Computed values

La3Pd4P4 (Immm)
functional: r2SCAN
volume per atom: 20 Å³/atom

HgCe<sub>2</sub>K<sub>3</sub>S<sub>6</sub> (C2/m)
functional: r²SCAN+rVV10
volume per atom: 27 Å³/atom

AlCa<sub>2</sub>O<sub>4</sub> (I4/mmm)
functional: r²SCAN+rVV10
volume per atom: 11 Å³/atom

Ag<sub>2</sub>YMg (Fm-3m)
functional: PET-MAD-S 1.6 (machine-learned potential)
volume per atom: 21 Å³/atom

Ag5Sn (R32)
functional: r²SCAN+D3(BJ)-ATM
volume per atom: 18 Å³/atom

K2V(PO4)2 (P-3)
functional: r²SCAN+U
volume per atom: 15 Å³/atom
experiment: K2V(PO4)2 (P4bm): volume 14.28 Å³/atom (diffraction)

MgCaS<sub>2</sub> (P4/mmm)
functional: mBEEF
volume per atom: 21 Å³/atom

K4CdAs2 (R-3m)
functional: PBEsol
volume per atom: 38 Å³/atom
experiment: volume 38.42 Å³/atom (diffraction)

PtLa<sub>4</sub>CTe<sub>2</sub> (R-3m)
functional: r2SCAN
volume per atom: 29 Å³/atom

Al2S2ClBr (Cm), +1.2% biaxial strain in the (010) plane
functional: rVV10
volume per atom: 26 Å³/atom

scheelite-type MoCaO<sub>4</sub>
functional: r2SCAN
volume per atom: 13 Å³/atom
experiment: volume 12.99 Å³/atom (298 K, diffraction)

LiUCl5 (C2/c)
functional: r²SCAN+U
volume per atom: 31 Å³/atom